Computed values

compound; space group; case; measured; method; remark; calculated band-gap energy [eV]
Ga3In4As4Sb3; #160; under an applied pressure of 6 GPa; -; GGA-PBEsol; doubtful: the gap is so narrow that the bands may be crossed or inverted; 0.14
Al2SiO5; Cmcm; -; Al2SiO5 (Pnma): band gap 9.1 eV (single crystal, XPS valence edge plus core-level electron energy loss onset); HSE; -; 7.66
SrRhPtGe2; I-4m2; -; -; r²SCAN; -; 0.00
FeCoZnSi; P4/mmm; 1 + 1 superlattice; -; HSE; -; 0.00
Zn2InSb2 (11-20) surface; #164; t_film = 6.5 Å; -; HSEsol+SOC; -; 0.00
La3Tl2Al; #12; -; -; HSE; -; 0.00
tellurium dioxide (1 0 0) surface; #43; t_film = 9.7 Å; bulk TeO2 (amorphous): optical gap 3.79 eV (bulk glass); HSE; -; 3.89
terbium iron garnet (Tb3Fe5O12); -; -; -; HSEsol; 4f levels left out; 3.02
ordered GaAs0.5P0.5; #115; 2/2 SL; GaAs0.5P0.5 (alloy, F-43m): band gap 2.05 eV; MN12-SX; -; 1.88
AuGaTe2; #122; -; -; HSE06+D3; -; 0.46
NdCrS3; Pnma; -; -; HSE; 4f levels left out; 1.01
K2(ClF4)(HF2); #2; -; -; HSE; -; 5.76